r2SCAN+rVV10 run on Ga3AsO6 (R3m) finished: modulus of rigidity = 34 GPa, elastic modulus = 93 GPa
r²SCAN run on Y2TaC2 (C2/c) finished: resistivity–mean free path product along the worst axis = 33.5 ×10⁻¹⁶ Ω m²
HSE run on SnAs2 (Pbam) finished: calculated bandgap energy = 0.90 eV
r²SCAN run on Al5O9Ta4 (P-3, trigonal), nonmagnetic calculation finished: volume = 10.6 Å^3/atom
r²SCAN run on InRh8Sb2 (Immm, orthorhombic) finished: ωp = 2.37 eV, Fermi-surface rms average of vF = 2.14 ×10⁵ m/s, interconnect figure of merit ρλ = 21.4 ×10⁻¹⁶ Ω m², smallest intraband plasma frequency = 2.22 eV, max. plasma freq. = 2.63 eV, ρλ product along the best axis = 18.3 ×10⁻¹⁶ Ω m²
r²SCAN run on dibarium diphosphate (Ba2P2O7) (P1, triclinic) finished: shortest P–O distance = 1.51 Å, shortest Ba–O distance = 2.67 Å
HSE run on CrS4V (C2, monoclinic) finished: calculated lowest direct bandgap = 0.96 eV
r²SCAN run on O12Pm6Re (R-3, rhombohedral) finished: enthalpy of formation = -3.32 eV/atom
r2SCAN+rVV10 run on C8H6O3W (P21/c) finished: shortest H–C distance = 1.08 Å, shortest C–O distance = 1.16 Å, shortest W–H distance = 1.73 Å
r2SCAN+rVV10 run on SbSr2 (P4/nmm, tetragonal) finished: ΔE_hull = 64 meV atom⁻¹, energy of cohesion = 3.25 eV/atom, ρ_calc = 4.48 g/cm3, ΔHf (incl. SOC) = -1.024 eV/atom
HSE run on copper barium tin sulfide (BaCu2SnS4) (P3_121, trigonal), (10-10)-oriented surface, S termination above CuS, from the bulk band edges finished: E_vac − E_CBM = 3.54 eV [lab value: BaCu2SnS4 (P3121): surface electron affinity 3.28 eV (film, UPS and inverse photoemission)]
r2SCAN+rVV10 run on PbSiTe4Tl2 (I-42m, tetragonal) finished: electron effective mass = 0.52 mₑ
r²SCAN run on Al5As3InSb3 (P3m1, trigonal), (11-20) biaxial strain, ε = -0.5% finished: volume = 26.8 Å^3/atom
r²SCAN run on P2Pt7Sb2Y (I4/mmm, tetragonal) finished: ωp = 3.83 eV, Fermi-surface rms average of vF = 6.16 ×10⁵ m/s, interconnect figure of merit ρλ = 22.8 ×10⁻¹⁶ Ω m², smallest intraband plasma frequency = 3.33 eV, max. plasma freq. = 4.06 eV, ρλ product along the best axis = 20.4 ×10⁻¹⁶ Ω m²
HSE run on O5Sc2SeSr3 (P4/mmm, tetragonal) finished: calculated lowest direct bandgap = 4.27 eV
r2SCAN+U+rVV10 shifted to the HSE06 gap run on Cl6Rb3Ti (P-1, triclinic) finished: photon energy at which the direct absorption coefficient reaches 1 μm⁻¹ = 4.66 eV, calculated absorption onset relative to the band gap = 1.83 eV, photon energy at which the direct absorption coefficient reaches 10 μm⁻¹ = 4.94 eV, linear absorption coefficient (direct transitions, 589 nm) = 0.00 per μm, maximum theoretical PV efficiency for a 0.5-micrometer-thick absorber (direct absorption only) = 0.3 %
r2SCAN+rVV10 run on La2Br5 (P21/m) finished: La-projected ⟨ωph⟩ = 107 1/cm, Br-projected ⟨ωph⟩ = 107 1/cm
LDA run on antimony tritelluride (Sb2Te3) (R-3m, rhombohedral), (10-10) biaxial strain, ε = +0.75% finished: calculated bandgap energy = 0.00 eV [lab value: unstrained Sb2Te3 (tetradymite, R-3m): band gap 0.3 eV (298 K)]
r²SCAN run on CoIr2Ru (P4/mmm, tetragonal) finished: N(EF) with SOC = 0.91 per eV per atom, cohesive energy Ec including the spin-orbit interaction = 5.87 eV/atom
r²SCAN run on GaLaPdY (Amm2, orthorhombic) finished: enthalpy of formation = -0.74 eV/atom
GGA-PBEsol run on SnMoO4 (I41md) (remark: not the ground state) finished: calculated bandgap energy = 0.00 eV
r²SCAN run on Al5MnNi2 (I4/mmm, tetragonal) finished: calculated bandgap energy = 0.00 eV
HSE run on CoMoN2 (P6_3/mmc, hexagonal), lattice parameters set to CdMoN2 values finished: lowest ω_opt(Γ) (< 0 if imaginary) = 28.84 1/cm
r2SCAN+DMFT at 600 K with a fixed double counting run on CaDy3Mn4Si4 (P4mm) finished: relative resistivity variation (assumed scattering rate 1/τ → 0.1/τ) = 3 %, paramagnetic PF (DMFT, 600 K) = 0.1 μW/(cm K²), κe(600 K) from paramagnetic DMFT = 5.7 W/m·K